Simulation summary

rhombohedral YOF [R$\bar{3}$m], at 2.5 GPa / PBEsol / volume: 12.5 Å³ per atom [expt.: YOF (R-3m) at ambient pressure: volume 13.10 Å³/atom (diffraction)]
AlBN$_2$ [Cm], +1% biaxial strain in the (001) plane, other dimensions held / HSE06@PBE / theoretical smallest direct gap: 4.756 eV
LiZnAlF$_6$ [P312] / r²SCAN / energy of formation: -3.31 eV per atom
oldhamite (CaS) / GW (G₀W₀@PBE) / theoretical smallest direct gap: 4.962 eV [expt.: smallest direct gap 5.34 eV (NaCl structure, 2 K, at X)]
Re$_4$CoAl$_3$ [P4/mmm] / r²SCAN / volume: 13.6 Å³ per atom
B1 KCl / PW91 / mean electron mass: 0.45 electron masses [expt.: electron mass 0.922 m_e (polaron mass, cyclotron resonance)]
InTa$_2$S$_4$ [P3m1] / r2SCAN+rVV10 / spin polarisation of the current, negative for the minority spin: 0.0 % / root-mean-square Fermi velocity: 5.05 10⁵ m/s / lowest plasma frequency of any direction: 1.92 eV / resistivity times mean free path: 17.9 10⁻¹⁶ Ω m² / resistivity times mean free path, along the best axis: 13.4 10⁻¹⁶ Ω m² / resistivity times mean free path, along the worst axis: 55.0 10⁻¹⁶ Ω m²
LiCoSe$_2$ [R$\bar{3}$m] / PET-OMAD-S (machine-learned potential) / volume: 16.2 Å³ per atom
InAl$_2$NAs$_2$ [I$\bar{4}$m2] / PBEsol / shear modulus (Hill average): 35.29 GPa / Young's modulus (Hill average): 93.05 GPa / elastic constant C11: 148.3 GPa / elastic constant C12: 71.83 GPa / elastic constant C13: 65.75 GPa / elastic constant C33: 92.58 GPa
LiSbSe$_2$ [Fd$\bar{3}$m] / r²SCAN / density-of-states mass of the electrons: 1.40 mₑ / electron mass in the lightest direction: 0.29 mₑ / electron mass in the heaviest direction: 0.29 mₑ / electrons' distance to the next band at their edge: 0.46 eV / density-of-states mass of the holes: 6.91 mₑ / hole mass in the lightest direction: 0.87 mₑ
NaCdOF [P4/mmm] / HSE06 / theoretical least direct gap: 2.90 eV
BaPbSn$_2$O$_6$ [Pmm2] / HSE06 / theoretical band gap: 2.74 eV
O3-NaCoO$_2$ [R$\bar{3}$m] / LDA / shear modulus (Hill average): 101.9 GPa / Young's modulus (Hill average): 254.8 GPa / elastic constant C11: 366.6 GPa / elastic constant C12: 107.2 GPa / elastic constant C13: 91.75 GPa
ThPaW$_2$B$_4$ [Pmn2$_1$] / r²SCAN / volume: 13.7 Å³ per atom
NiV2S4 [Fd-3m] / PBEsol / largest atomic moment: 0.37 μB / magnetisation: 0.09 T / size of the spin polarisation at Fermi level: 27 % / lead of parallel spins over the best other order: 4 meV per magnetic atom
K3Ag2Cl5 [Imm2] / r²SCAN / energy of formation: -1.58 eV per atom
GaAlN$_2$ [P3m1], on the lattice of InAlN2 / GLLB-SC / mean electron mass: 0.19 electron masses
Rb3AgO [Pm-3m] / r²SCAN / static permittivity: 15.3
SrCdSbH [P-3m1], element: Sr / PET-OMAD, harmonic, on a structure that the potential relaxed and DFT didn't / lowest optical phonon at Γ (negative if imaginary) by a learned potential: 55 cm⁻¹ / highest phonon at Γ without the LO shift by a learned potential: 1232 cm⁻¹ / lowest phonon among the waves that double the cell (negative if imaginary) by a learned potential: 16 cm⁻¹ / most imaginary phonon (negative, or 0 if there is none) by a learned potential: 0 cm⁻¹ / top of the phonon spectrum by a learned potential: 1232 cm⁻¹ / mean phonon frequency by a learned potential: 271 cm⁻¹
rock-salt HfC [Fm$\bar{3}$m] / PBE / volume: 12.6 Å³ per atom
In$_4$Ga$_2$As$_3$Sb$_3$ [Amm2], +2.25% shear strain between [100] and [010] / MACE-MPA-0 (machine-learned potential) / energy relative to the unstrained cell: 0.718 meV/atom / shear stress: 0.400 GPa
rock-salt SrO [Fm$\bar{3}$m], at 3 GPa / HSE06@PBE / theoretical smallest direct gap: 5.061 eV [expt.: SrO (NaCl type, Fm-3m) at ambient pressure: smallest direct gap 5.79 eV (single crystal, 2 K, direct gap at X point)]
AuNiSn (001) surface [I4/mmm], 6.3 Å film / PBEsol / theoretical band gap: 0.00 eV
TaNbC [P3m1] / PBEsol / resistivity times mean free path, ρλ (in the basal plane): 28.35 10⁻¹⁶ Ω m² / resistivity times mean free path, ρλ (along c): 24.47 10⁻¹⁶ Ω m² / Poisson's ratio (Hill average): 0.288 / longitudinal speed of sound in a polycrystal: 6.041 km/s / transverse speed of sound in a polycrystal: 3.298 km/s / elastic Debye temperature: 457.5 K
Li$_2$CoF$_4$ [C2/m] / r2SCAN+U / density: 3.37 g/cm³ / energy above competing phases: 33 meV/atom
Ti$_2$B$_2$O [P$\bar{6}$m2] / r²SCAN / volume: 9.1 Å³ per atom
Al$_2$Ni [Immm] / MACE-MPA-0 (machine-learned potential) (remark: doubtful) / energy of formation: -0.38 eV per atom
Sb$_6$O$_{13}$ [Cm] / HSE06 / theoretical least direct gap: 3.25 eV
SnPtS$_2$Se$_2$ [C2/m], nanosheet, 1 layer / PBE+D3(BJ) / cleavage energy: 0.37 J/m²
BeGa$_2$Te$_4$ [I$\bar{4}$] / HSE06 / theoretical band gap: 1.58 eV
WNbCSi [Pmm2], on the lattice of WMoCSi / PBE / theoretical band gap: 0.00 eV
Mg$_2$HgZnO$_4$ [Amm2], neutral V$_\text{Mg}$ center, 32-atom cell / PBE / net spin moment of the cell: 2 μB / largest spin moment on one atom: 0.300 μB